DFT results

1. (10-10) LaRh3B2 surface in No. 191: DFT (PBE) surface energy σ 1.81 J/m^2
2. B1 SrS: DFT (PBE) atomic volume 28.0 Å^3/atom [measured: volume 27.26 Å³/atom (diffraction)]
3. InCrS2 in Cm: r2SCAN+rVV10 atomic volume 20.8 Å^3/atom
4. ScAu in Pm-3m: r2SCAN meta-GGA atomic volume 19.4 Å^3/atom [measured: volume 19.14 Å³/atom (diffraction)]
5. AgInO2 in P63/mmc, on the lattice of AgGaO2: DFT (PBEsol) average nearest-neighbour interatomic distance 1.980 Å, average nearest-neighbor distance at the 6-coordinate In site 2.065 Å
6. Sr2HfZrO6 in No. 14: HSE06 hybrid DFT computed band gap 5.50 eV
7. Cs2ZrI6 in No. 164: r2SCAN+rVV10 net magnetic moment μ 0.00 μ_B/atom
8. CaB3C4N in No. 187: HSE06 hybrid DFT heat of formation -0.49 eV atom⁻¹
9. SrGaGeH in P3m1: DFT (PBEsol) atomic volume 18.5 Å^3/atom
10. Ta3VSe8 in No. 12, 2D form, thickness 1 layer: r2SCAN meta-GGA net magnetic moment μ 0.11 μ_B/atom
11. scheelite CaWO4: r2SCAN+rVV10 net magnetic moment μ 0.00 μ_B/atom
12. RhNbO4 in No. 109: r2SCAN+rVV10 static relative permittivity 36.9
13. MgZnO2 in No. 156, -1% (0001) biaxial strain: DFT (PBEsol) a-axis lattice constant 3.233 Å, c-axis length 5.182 Å, ρ_calc 4.309 g/cm3, average nearest-neighbour interatomic distance 1.964 Å, shortest center-to-vertex distance in the Zn coordination polyhedron 1.973 Å, longest Zn–X distance (X = first-shell neighbor) 1.974 Å
14. Ba3CoFeO7 in No. 1: r2SCAN meta-GGA ρ_calc 5.21 g/cm3, decomposition energy (negative if stable) 67 meV/atom, E_coh per atom 5.16 eV atom⁻¹
15. ZrTiC in No. 160: MACE-MPA-0 (machine-learned potential) heat of formation -0.61 eV atom⁻¹
16. K3VO4 in No. 198: HSE06 hybrid DFT computed band gap 5.75 eV
17. CaAgBi in P63mc: r2SCAN+rVV10 ρ_calc 7.57 g/cm3, decomposition energy (negative if stable) -25 meV/atom, E_coh per atom 3.29 eV atom⁻¹
18. Ca3Si4 in P-3m1: r2SCAN meta-GGA ρ_calc 2.18 g/cm3, decomposition energy (negative if stable) 180 meV/atom, E_coh per atom 3.91 eV atom⁻¹, DOS at E_F 0.32 per eV per atom
19. monoclinic NaSbS2 in C2/c: a fit to the RPA's screening (on r2SCAN's bands) screening wave vector 1.18 Å⁻¹
20. HfMnAl in Amm2: PBEsol+DMFT at 600 K with a fixed double counting, paramagnetic band gap of the paramagnetic state from DMFT 0.0 eV, largest DMFT instantaneous local moment m_inst along the spin quantisation axis 2.80 μB, largest long-lived local moment along one axis in paramagnetic DMFT 2.2 μB
21. TaNbSb2O10 in Pm, +2.4% biaxial strain in the (001) plane: DFT (PBEsol) total energy per atom referenced to zero strain 14.66 meV/atom, direction-averaged in-plane stress σ_ip (positive for tension) 7.764 GPa
22. Cr2B3 in Cmcm: r2SCAN meta-GGA heat of formation -0.37 eV atom⁻¹
23. ZrGeH in No. 63: r2SCAN meta-GGA net magnetic moment μ 0.00 μ_B/atom
24. Sc2CuZn3 in No. 166: PBEsol with the coupling to phonons Sommerfeld coefficient 12.98 mJ/(mol K²)